DFT results

* Ca2PtIn (#123): r2SCAN computed VBM–CBM gap 0.00 eV
* PtSO4 (C2/c): HSE06 computed VBM–CBM gap 3.66 eV
* PtGeS3 (#12): HSE06 computed VBM–CBM gap 2.05 eV
* TiGeO4 (#14): GW (G0W0@r²SCAN) computed VBM–CBM gap 3.48 eV
* InGaSSe (#160): rVV10 computed VBM–CBM gap 0.16 eV
* Mg6SiO8 (#225): HSE06 computed VBM–CBM gap 6.84 eV
* LiScNiSi (#216): B3LYP computed VBM–CBM gap 1.43 eV
* Ga3AlN2As2 (#8), (010) face, 8.9 Å film: HISS+SOC computed VBM–CBM gap 1.24 eV
* Na3CrO4 (#121): HSE06 computed VBM–CBM gap 2.24 eV
* WMoSi2 (#44): vdW-DF-cx computed VBM–CBM gap 0.00 eV
* tetragonal zircon BVO, +1.5% biaxial strain in the (001) plane: HSE06 computed VBM–CBM gap 4.03 eV
* Hf2ZrTiN4 (Pmm2): PBEsol computed VBM–CBM gap 0.00 eV
* La6As3PSe2 (C2/m): PBEsol computed VBM–CBM gap 0.00 eV
* Ga3AlSe3S (#156), at 3 GPa: rev-vdW-DF2 computed VBM–CBM gap 0.78 eV
* 1T-hafnium disulfide (#164): HSE06+D3(BJ) computed VBM–CBM gap 1.84 eV; vs lab value: band gap = 2.02 eV (300 K, transmittance and thermoreflectance)
* CsSnI4 (Cmcm): r²SCAN+rVV10 computed VBM–CBM gap 0.00 eV
* KNa4Ca4(AsO4)4F (#82): HSE06 computed VBM–CBM gap 5.73 eV
* Ba3MgPu2O9 (#164): HSE06 computed VBM–CBM gap 2.91 eV
* Pb(OH)Cl (Pnma): HSE06 computed VBM–CBM gap 4.44 eV
* In2SnBr2Cl2 (#12): HSE06 computed VBM–CBM gap 2.09 eV
* ZrMnPd6 (P4/mmm): HSE12s computed VBM–CBM gap 0.00 eV
* Rb2NaCrO4 (#4): r²SCAN+U computed VBM–CBM gap 0.67 eV
* xenotime-type gadolinium arsenate, +3.38% shear strain between [110] and [001]: SOGGA11 computed VBM–CBM gap 3.26 eV
* Y2Mn2O7 (Fd-3m): HSE06 computed VBM–CBM gap 2.64 eV
* Ta4WRu3 (#139): r2SCAN computed VBM–CBM gap 0.00 eV
* InAl3P3As (Cm), (010) surface, 6.0 Å film: r²SCAN+D3(BJ)-ATM computed VBM–CBM gap 0.79 eV
* Mn3SnO8 (#3): HSE06 computed VBM–CBM gap 2.22 eV
* C6H9BrN2O6P2 (P-1): r²SCAN+rVV10 computed VBM–CBM gap 2.88 eV
* Y4In2Se7 (P21/m): G0W0 with spin-orbit coupling computed VBM–CBM gap 1.59 eV
* Tl2Ag2GeTe4 (#42): HSE06 computed VBM–CBM gap 0.72 eV
* chromium nitride (CrN) (#87): HSE06 computed VBM–CBM gap 0.00 eV
* alpha-vanadium(V) oxide (#59), +1% biaxial strain in the (001) plane: HSE06 computed VBM–CBM gap 3.27 eV; vs lab value: unstrained V2O5 (orthorhombic Pmmn): optical gap = 2.11 eV (powder, 300 K, UV-vis diffuse reflectance)